Calculated properties

K₄O(O₂) (space group C2/m) by HSE06 => calculated band gap 3.5 eV
2H-MoSe₂ (space group P6₃/mmc) by HSE06 => calculated band gap 1.6 eV [measured: band gap = 1.2 eV (single crystal, optical absorption)]
double perovskite Cs₂LiLuCl₆ by r²SCAN+rVV10 => calculated band gap 5.8 eV
zinc-blende BP, uniaxially strained by +2.4% along [001], zero transverse strain by GW (G₀W₀@PBE) => calculated band gap 1.8 eV [measured: unstrained BP (F-43m): band gap = 2.0 eV (298 K)]
Li3(OH)2I (space group Pmmn) by HSE06 => calculated band gap 4.5 eV
MoO2 (space group Imm2) by PBEsol => calculated band gap 0.0 eV
CoTi₃ (space group P4/mmm) by rSCAN => calculated band gap 0.0 eV [measured: CoTi3 (phase not stated): band gap = 0 eV (a metal, no gap)]
Li3RuO4 (space group P2/c) by HSE06 => calculated band gap 2.8 eV
LaMnO3 (space group Imma) by r²SCAN+U => calculated band gap 0.0 eV [measured: LaMnO3 (orthorhombic perovskite, Pnma): band gap = 1.3 eV]
CsNaSe (space group P6₃/mmc) by HSE06 => calculated band gap 2.9 eV
RbLaO₂ (space group R3̄m), under 5 GPa by PBEsol => calculated band gap 3.2 eV
LaYNb2O8 (space group C2) by PBE0@PBE => calculated band gap 6.3 eV
YbSi (space group Cmcm), +0.8% uniaxial strain along [100] by WC => calculated band gap 0.0 eV
Ca₂AsI (space group R3̄m) by rev-vdW-DF2 => calculated band gap 1.5 eV
LiPb₂InSe₄ (space group P2/m) by r²SCAN+rVV10 => calculated band gap 0.0 eV
L12 Ag3Au (space group Pm-3m) by r2SCAN => calculated band gap 0.0 eV